compound  symmetry  case  theory  remark  result  lab value
Ba2BiPaO6  R-3, No. 148  -  r2SCAN meta-GGA  -  volumetric mass density 7.71 g/cc; energy relative to competing phases 6 meV per atom; E_coh per atom 5.94 eV atom⁻¹  -
NaTaO3  R-3  -  r2SCAN meta-GGA  -  formation energy -2.87 eV atom⁻¹  NaTaO3 (orthorhombic perovskite, Pnma): formation enthalpy -1378 kJ/mol (powder, 298 K, oxide melt solution calorimetry with thermochemical cycle)
Heusler compound CrRu2Si  -  -  PET-OMat-S (machine-learned potential)  not the ground state  mean atomic volume 12.9 Å³ per atom  -
Sr2NiTaO6  C2/c, No. 15  -  r2SCAN+U  -  formation energy -2.79 eV atom⁻¹  -
BaSi3P4S  I212121, No. 24  -  r2SCAN+rVV10  -  magnetization M 0.00 Bohr magnetons per atom  -
YBrCl4  P21  -  r2SCAN+rVV10  -  principal component of the electric field gradient at the bromine nucleus 124.71 10²¹ V/m²; asymmetry parameter of the electric field gradient at the bromine site 0.06; ⁷⁹Br NQR frequency 465.7 MHz; ⁷⁹Br NQCC 930.9 MHz  -
Ta8Ni8GeSi7  Pm, No. 6  -  r2SCAN meta-GGA  -  bulk modulus 216 GPa  -
tetragonal scheelite bismuth vanadium tetraoxide  -  -  r2SCAN meta-GGA  -  electron Fröhlich coupling constant α 3.03; Fröhlich polaron binding energy for electrons 157.7 meV  -
α-gallium oxide hydroxide  -  -  r2SCAN+D4  -  volumetric mass density 5.26 g/cc; energy relative to competing phases -17 meV per atom  density 5.23 g/cm³ (orthorhombic, 298 K)
GaAlWO6  P-421m, No. 113  -  r2SCAN+rVV10  -  formation energy -2.55 eV atom⁻¹  -
RbB5C  P4/nmm, No. 129  -  r2SCAN meta-GGA  -  computed minimum direct energy gap 1.15 eV  -
ZnGa2Se4  Pmm2  -  r2SCAN meta-GGA  -  formation energy -0.72 eV atom⁻¹  -
YCo3Ni2  P6/mmm, No. 191  -  DFT (PBE)  -  mean atomic volume 13.7 Å³ per atom  -
ordered HgTe0.75Se0.25  P-43m, No. 215  uniaxial strain ε = -0.8% along [110]  DFT-LDA  -  mean atomic volume 32.2 Å³ per atom  -
β-trilithium antimonide  -  uniaxial strain ε = -0.8% along [110]  PET-OMat-S+D3(BJ) (machine-learned potential)  -  mean atomic volume 16.0 Å³ per atom  unstrained Li3Sb (Fm-3m): volume 17.64 Å³/atom (diffraction)
Li2TiO3  C2/c  -  DFT (PBE)  -  volumetric mass density 2.86 g/cc; energy relative to competing phases -53 meV per atom; E_coh per atom 5.63 eV atom⁻¹  Li2TiO3 (β, C2/c): density 3.413 g/cm³ (ceramic, biphasic sample, nominal 20 mol% Li2TiO3 in Li4SiO4, XRD Rietveld refinement)
Li2MgGa  F-43m  -  r2SCAN meta-GGA  -  volumetric mass density 2.62 g/cc; E_coh per atom 2.18 eV atom⁻¹; N(E_F) 0.28 per eV per atom  -
Sn2TeSe  P4/mmm  -  DFT (PBE)  -  volumetric mass density 6.077 g/cc; average distance from each atom to its closest neighbor 3.119 Å; a-axis length 4.410 Å; lattice parameter c 6.237 Å; average distance between Te and its 6 nearest neighbours 3.119 Å  -
antifluorite disodium telluride  -  under 4.5 GPa pressure  PW91  -  mean atomic volume 27.8 Å³ per atom  Na2Te (Fm-3m) at ambient pressure: volume 32.60 Å³/atom (diffraction)
Ti  P6/mmm  -  GFN1-xTB (tight binding)  -  mean atomic volume 18.2 Å³ per atom  Ti (P63/mmc): volume 17.64 Å³/atom (diffraction)
CoNiAs2  P-3m1, No. 164  -  r2SCAN meta-GGA  -  volumetric mass density 8.07 g/cc; energy relative to competing phases 44 meV per atom; E_coh per atom 4.00 eV atom⁻¹; N(E_F) 0.63 per eV per atom  -
Rh3H8  Pm-3m  -  r2SCAN meta-GGA  -  volumetric mass density 7.11 g/cc; energy relative to competing phases -23 meV per atom; E_coh per atom 3.21 eV atom⁻¹; N(E_F) 0.29 per eV per atom  -
SnBrF3  P4/mmm, No. 123  -  rev-vdW-DF2  -  magnetization M 0.00 Bohr magnetons per atom  -
MgTa2O6  P42/mnm  -  r2SCAN meta-GGA  -  volumetric mass density 7.81 g/cc; E_coh per atom 6.99 eV atom⁻¹  -
MnSbO3F  Cc, No. 9  -  r2SCAN+U  -  magnetization M 0.00 Bohr magnetons per atom  -
TiNbGe  P3m1, No. 156  -  DFT (PBEsol)  -  computed band gap 0.00 eV  -
Cs2PbMnF6  Fm-3m, No. 225  -  r2SCAN+U  -  volumetric mass density 5.60 g/cc; energy relative to competing phases -5 meV per atom  -
Ti5ZnSb3  P63/mcm, No. 193  -  DFT (PBEsol)  -  formation energy -0.59 eV atom⁻¹  -
Yb2Y2Sb3  I213, No. 199  -  a learned potential, quasi-harmonic to first order, on a structure that the potential relaxed and DFT didn't  -  average linear thermal expansion coefficient at 300 K (machine-learning potential) 13.2 ppm/°C; average coefficient of linear thermal expansion between 300 and 1000 K from a machine-learned interatomic potential 13.4 ppm/°C; MLIP-predicted mode-averaged Gruneisen parameter at T = 300 K 1.56; constant-volume temperature derivative of pressure at 300 K from a machine-learned force field 2.25 MPa/K; lattice thermal expansion coefficient (1/a)(da/dT) at 300 K with an ML potential 13.2 ppm/°C; linear thermal expansion coefficient along the b axis at 300 K from a machine-learned potential 13.2 ppm/°C  -
ditantalum pentoxide (Ta2O5)  Pmmn, No. 59  -  r2SCAN meta-GGA  -  computed band gap 2.86 eV  Ta2O5 (phase not stated): band gap 4.0 eV
Ti2AlN  P63/mmc  -  r2SCAN meta-GGA  -  phonon-induced electrical resistivity parallel to the basal plane at 300 K 16.13 μΩ cm; phonon-induced electrical resistivity in the c direction at 300 K 24.27 μΩ cm; λ_e-ph 0.282; electronic MFP λ_e (T = 300 K) 8.207 nm  resistivity 34.3 μΩ cm (300 K, residual resistivity ratio 2.8), resistivity 39 μΩ cm (295 K)
CaZnIn  P63/mmc, No. 194  -  r2SCAN meta-GGA  -  volumetric mass density 5.14 g/cc; E_coh per atom 2.43 eV atom⁻¹; N(E_F) 0.33 per eV per atom  -